Computed values

Within DFT (r2SCAN), Y₄MgRh (F-43m) is found to have a N_4d(EF) of Y in states/(eV·Y atom) of 0.98 and a N_4d(EF) of Rh in states/(eV·Rh atom) of 0.18.
Pnma PrScO₃(101)/Cmcm AgCuS(010) was studied in r²SCAN+rVV10 with HSE06 band edges (remark: 4f levels left out), where its valence band offset (film relative to the substrate) equals -2.37 eV and its conduction band offset (film relative to the substrate) equals 2.56 eV.
Within r²SCAN+rVV10, ordered ZrBr₀.₅Cl₁.₅ (P-6m2) is found to have an energy above the hull (EAH) of 8 meV atom⁻¹, a cohesive energy of 4.80 eV per atom and a mass density of 4.57 g/cm^3.
NaCl-type SnTe was studied in RPBE, where its modulus of elasticity in shear (isotropic) equals 25.8 GPa, its effective isotropic Young modulus Y equals 62.4 GPa, its Poisson's ratio of a randomly oriented polycrystal equals 0.211, its elastic constant C11 equals 101 GPa, its elastic constant C12 equals 3.4 GPa and its elastic constant C13 equals 3.4 GPa. Measurements on it find a shear modulus of 20.8 GPa (isotropic average of measured elastic constants), a Young's modulus of 51.2 GPa (ultrasonic pulse echo), a Poisson's ratio of 0.267 (isotropic average of measured elastic constants), a C11 of 109.3 GPa (298 K) and a C12 of 2.1 GPa (298 K).
Within r²SCAN+rVV10 with HSE06 band edges, P-1 Ca₂V₂O₇(001) covered by Pnma CoB(110) (remark: this method failed a lab check: a barrier's change between two metals on one substrate) is found to have an n-SBH of 0.74 eV and a p-SBH of 3.77 eV.
Within M06-SX, SrAg₂GeS₃Se (P2₁) is found to have a calculated electronic band gap of 1.52 eV.
Within DFT (r2SCAN), Rb₄PoO₅ (P-1) is found to have a formation energy of -1.35 eV per atom.
Co_Ti in NaNdTiO₄ (P4/nmm) was studied in r²SCAN with HSE06 band edges (remark: further charges may be stable; The perfect crystal gains by a distortion that a defect or a carrier set off in another calculation, so it is probably unstable at 0 K, and these numbers are for the undistorted form), where its zero-phonon line (ZPL) for electron capture at q = +1 equals 3.05 eV.
RhAg2Au8 (C2/m) was studied in DFT (r2SCAN), where its bare plasma frequency ωpl equals 5.17 eV, its RMS Fermi velocity equals 7.21 ×10⁵ m/s, its ρλ equals 14.2 ×10⁻¹⁶ Ω m², its minimum plasma frequency equals 4.65 eV, its maximum Drude plasma frequency equals 5.52 eV and its ρ × λ (best axis) equals 12.5 ×10⁻¹⁶ Ω m².
Within DFT (r2SCAN), Y₂Ir₃PtAl₄ (P-4m2) is found to have a single-crystal elastic constant C11 of 207 GPa, a single-crystal elastic constant C12 of 114 GPa, a single-crystal elastic constant C13 of 127 GPa, a single-crystal elastic constant C33 of 206 GPa, a single-crystal elastic constant C44 of 40.8 GPa and a single-crystal elastic constant C66 of 59.4 GPa.
Within r²SCAN + SOC, valence-band holes in scheelite-type KReO₄ (remark: The holes are so heavy that they may hop rather than move in bands, which the calculation assumes) is found to have a Seebeck coefficient (1e+18 cm⁻³ doping, 900 K) of 908 μV/K, a Seebeck coefficient (1e+19 cm⁻³ doping, 900 K) of 710 μV/K, a Seebeck coefficient (1e+20 cm⁻³ doping, 900 K) of 511 μV/K and a Seebeck coefficient (1e+21 cm⁻³ doping, 900 K) of 313 μV/K.
Within DFT (r2SCAN), Ba₂Ni₅Sn₄ (C2/m) is found to have a Fermi-level density of states of 0.61 per eV per atom.
Within r²SCAN with HSE06 band edges, V_F in AgSbF₆ (Ia-3) is found to have an E(0/1+) - E_VBM of 1.62 eV, an E_CBM - E(0/1+) of 2.11 eV, an E(1−/0) - E_VBM of 2.13 eV and an E_CBM - E(1−/0) of 1.60 eV.
Within r²SCAN+U, the (010) surface plane of Nb₂Mo₂O₁₁ (P-1) is found to have a valence band maximum below the vacuum level of 8.55 eV.
Within DFT (r2SCAN), YPd5Ga2 (Immm) is found to have an average volume of yttrium atoms by Bader partitioning of 16.1 Å³, an average volume of palladium atoms by Bader partitioning of 18.7 Å³ and an average volume of gallium atoms by Bader partitioning of 13.3 Å³.
Within r²SCAN+rVV10, Sr₂MgTeO₆ (C2/m) is found to have a formation energy of -2.64 eV per atom.
Sr₂PrPaBi₄ (P2/m) was studied in r²SCAN+rVV10, where its formation energy equals -0.93 eV per atom.
LaRe₄GeSi (Amm2) was studied in DFT (r2SCAN), where its principal component of the electric field gradient at the lanthanum site equals -6.40 ×10²¹ V/m², its La quadrupolar asymmetry parameter ηQ equals 0.33, its abs(CQ) for La equals 31.9 MHz, its highest NQR transition frequency for La equals 6.76 MHz, its principal component of the electric field gradient at the germanium site equals 5.72 ×10²¹ V/m² and its Ge quadrupolar asymmetry parameter ηQ equals 0.05.
KH₄WNS₄ (I-4) was studied in rev-vdW-DF2, where its mean atomic volume equals 19.6 Å3/atom.
Within DFT (r2SCAN), SrAcAl₃O₇ (Cmm2) is found to have an average volume of strontium atoms by Bader partitioning of 17.0 Å³, an average volume of aluminum atoms by Bader partitioning of 3.5 Å³, an average volume of actinium atoms by Bader partitioning of 21.7 Å³ and an average volume of oxygen atoms by Bader partitioning of 16.9 Å³.
orthorhombic BiTaO₄ was studied in DFT (r2SCAN), where its static εr equals 57.4. Experimentally, BiTaO4 (phase not stated) has a static permittivity of 43.5 (ceramic, microwave frequency).
The O 1s photoelectron line of CaNi₄O₈ (R-3m) (reference: IrO2, in space group 136) was studied in DFT (r2SCAN), where its core-level shift excluding final-state screening equals -1.17 eV.
Ba₂Sr₂Zn (I4/mmm) was studied in DFT (r2SCAN), where its calculated electronic band gap equals 0.00 eV.
Within DFT (r2SCAN), Mg₆IrPt₂ (P-3m1) is found to have a reflectivity (450 nm) of 57 %, a reflectivity (550 nm) of 62 %, a reflectivity (633 nm) of 63 % and a reflectivity (650 nm) of 63 %.
The (101) surface plane of SrNiSi₃ (I4mm) (top layer Si, then Ni) was studied in DFT (r2SCAN), where its electron work function equals 5.00 eV.
Within HSE06 + SOC, negative charge carriers (e⁻) in LiSbF₄ (P2₁3) is found to have a Seebeck coefficient (1e+18 cm⁻³ doping, 300 K) of -765 μV/K, a Seebeck coefficient (1e+19 cm⁻³ doping, 300 K) of -567 μV/K, a Seebeck coefficient (1e+20 cm⁻³ doping, 300 K) of -368 μV/K and a Seebeck coefficient (1e+21 cm⁻³ doping, 300 K) of -169 μV/K.
Within DFT (r2SCAN), InRhTiO5 (P1) is found to have a mean atomic volume of 11.7 Å3/atom.
Within DFT (r2SCAN), the (111) surface plane of Cu₂MnSn (Fm-3m) (top layer a half-occupied layer of Sn, then Cu) is found to have an electron work function of 4.80 eV.
Within r²SCAN + SOC, valence-band holes in elpasolite-type (NH₄)₂NaInF₆ (remark: The holes are so heavy that they may hop rather than move in bands, which the calculation assumes) is found to have a Seebeck coefficient (1e+18 cm⁻³ doping, 300 K) of 885 μV/K, a Seebeck coefficient (1e+19 cm⁻³ doping, 300 K) of 687 μV/K, a Seebeck coefficient (1e+20 cm⁻³ doping, 300 K) of 488 μV/K and a Seebeck coefficient (1e+21 cm⁻³ doping, 300 K) of 290 μV/K.
BaPtIn₃ (P4/nmm) was studied in DFT (r2SCAN), where its interband ε2 at 0.5 eV equals 44, its interband ε2 at 0.75 eV equals 37, its interband ε2 at 1 eV equals 25, its interband ε2 at 1.25 eV equals 25, its interband ε2 at 1.5 eV equals 35 and its interband ε2 at 2 eV equals 19.
zvyagintsevite (Pd₃Pb) was studied in HSE06, corrected for spin-orbit coupling, where its formation energy equals -0.42 eV per atom. In the lab, it shows a formation enthalpy of -118.4 kJ/mol, or -0.3068 eV/atom (high-temperature direct synthesis calorimetry).
Ca₂BiInO₆ (P2₁/c) was studied in DFT (r2SCAN), where its energy offset between the first and second valence bands equals 0.00 eV.